Simulation summary

cubic indium(III) oxide, Ga dopant on an In site (Ga(In)), under growth conditions most conducive to the defect, on the 8a site at (0, 0, 0) | r2SCAN with HSE06 band edges (remark: further charges may be stable) | formation energy (EF = Eg/2): 0.38 eV
orthorhombic BaSrYNbO₆ in P222, No. 16 | r2SCAN | formation energy: -3.4 eV per atom
CdPb3S3Se in R3m, on the lattice of MgPb3S3Se | PET-MAD-S 1.6 (machine-learned potential) | lowest ω_opt(Γ) (< 0 if imaginary): 38.81 1/cm
hexagonal Ni₅Ge₂ in P6₃cm, No. 185 | r2SCAN | total magnetic moment per atom: 0.0 Bohr magnetons per atom
orthorhombic La₂PdPt(001) slab in Amm2, No. 38, La termination above Pd | r2SCAN | work function Φ: 2.6 eV
triclinic Mg₄In₅Ga in P-1, No. 2 | r2SCAN | C11: 69.8 GPa | C12: 40.1 GPa | C13: 36.5 GPa | C22: 65.9 GPa | C23: 35.9 GPa | C33: 68.4 GPa
monoclinic Sb₈Se₅STe₆ in Cm, No. 8, +3% axial strain along [100] at fixed cross-section | HSE06+D3(BJ) | theoretical energy gap: 0.7 eV
rhombohedral La₄Si₂I in R-3m, No. 166 | r2SCAN+rVV10 | mean atomic volume: 34 Å³ per atom
triclinic arsenic selenide in P-1, No. 2, As self-interstitial (Asᵢ) | r2SCAN+rVV10 with HSE06 band edges | donor level (+/0) above Ev: 0.85 eV | donor ionization energy (+/0): 1.05 eV | acceptor ionization energy (0/-): 0.95 eV | acceptor level (0/-) below Ec: 0.95 eV
monoclinic strontium metavanadate in C2/m, No. 12 | PBEsol | static dielectric constant: 25
monoclinic zirconium dioxide in C2/m, No. 12 | r2SCAN+rVV10+SOC | theoretical energy gap: 4.6 eV [measured: ZrO2 (monoclinic, P21/c): band gap = 5.83 eV (direct)]
orthorhombic KNaAl₂Bi₂Sb₆ in Pmn2₁, No. 31 | HSE06 | theoretical energy gap: 0.6 eV
monoclinic C₅H₄Cl₂Cu₃N₃ in P2₁/m, No. 11 | r2SCAN + SOC (remark: The undoped crystal's own electrons and holes change the coefficient by 10 μV/K or more up to 10¹⁸ per cm³ at 600 K and up to 10²⁰ at 900 K, and the second set's often at heavier doping and lower temperature too. Those values, of which some even have their sign reversed, hang on the gap, and on giving electrons and holes the same relaxation time. r2SCAN usually makes a gap too narrow. HSE06 gives these bands a gap of 2.11 eV; The holes are so heavy that they may hop rather than move in bands, which the calculation assumes) | S (undoped, highest-σ direction, 600 K): -698 μV K⁻¹ | S (undoped, highest-σ direction, 900 K): -533 μV K⁻¹ | intrinsic thermopower along the second most conductive direction at 600 K: -528 μV K⁻¹ | intrinsic thermopower along the second most conductive direction at 900 K: -322 μV K⁻¹
CoNiMn2 in P4/mmm | r2SCAN | mean atomic volume: 12 Å³ per atom
orthorhombic V₃CrIr₄ in Cmmm, No. 65 | r2SCAN | average Bader volume of V: 8.9 Å^3 | average Bader volume of Cr: 9.8 Å^3 | average Bader volume of Ir: 18.2 Å^3
tetragonal Mn₃Ni₁₂Ge in P4/mmm, No. 123 | r2SCAN + SOC | spin magnetization: 1.14 T
CaY2S2F4 in I4/mmm | a hybrid's calculation of manganese's light (HSE06 ΔSCF on r2SCAN+U's structure, scaled to measurement) | Eem(Mn²⁺): 2.51 eV
Pb5ZrTi4O15 in Cmm2 | at 0 K, r2SCAN+rVV10 | largest linear electro-optic coefficient at constant strain: 25.82 pm/V | largest product of refractive index cubed and clamped Pockels coefficient: 386.7 pm/V | n³r^S/ε in the optimum orientation (ε ∥ applied field): 6.56 pm/V
CdBe2Se3 in Fdd2, Li on Cd's site | r2SCAN with HSE06 band edges (remark: further charges may be stable) | acceptor ionization energy (0/-): 0.32 eV | acceptor level (0/-) below Ec: 3.02 eV
tetragonal Ba₂Rh₃IrSb₄ in P-4m2, No. 115 | r2SCAN | Sb 5s electron count per atom (filled states): 1.6 | mean energy of the filled antimony 5s states measured from the Fermi level: -9.92 eV | Sb 5p electron count per atom (filled states): 3.5 | mean energy of the filled antimony 5p states measured from the Fermi level: -3.60 eV
rhombohedral YZr₂Zn₉ in R-3m, No. 166 | r2SCAN | Y 4d electron count per atom (filled states): 2.8 | mean energy of the filled yttrium 4d states measured from the Fermi level: -2.13 eV | Zr 4d electron count per atom (filled states): 3.6 | mean energy of the filled zirconium 4d states measured from the Fermi level: -1.58 eV | Zn 3d electron count per atom (filled states): 10 | mean energy of the filled zinc 3d states measured from the Fermi level: -7.51 eV
triclinic AsTeSe₂ in P1, No. 1 | r2SCAN + SOC (remark: The undoped crystal's own electrons and holes change the coefficient by 10 μV/K or more up to 10¹⁸ per cm³ at 900 K, and the second set's often at heavier doping and lower temperature too. Those values hang on the gap, and on giving electrons and holes the same relaxation time. r2SCAN usually makes a gap too narrow. HSE06 gives these bands a gap of 1.35 eV) | intrinsic Seebeck coefficient at 600 K with DOS scattering: -72 μV K⁻¹ | intrinsic Seebeck coefficient at 900 K with DOS scattering: -82 μV K⁻¹
AgGaAl2 in R-3m | r2SCAN | principal EFG component Vzz at the Ag site: -3.65 ×10²¹ V/m² | silver electric field gradient (EFG) asymmetry parameter: 0.00 | principal EFG component Vzz at the Ga site: -7.37 ×10²¹ V/m² | gallium electric field gradient (EFG) asymmetry parameter: 0.00 | absolute value of the nuclear quadrupole coupling constant of gallium: 30.5 MHz | highest ν_NQR(Ga): 15.2 MHz
rhombohedral Rb₄Ce₃NpS₈ in R-3m, No. 166 | r2SCAN+rVV10 | magnetic moment at the Ce site: 1.01 Bohr magnetons | magnetic moment at the Np site: 3.64 Bohr magnetons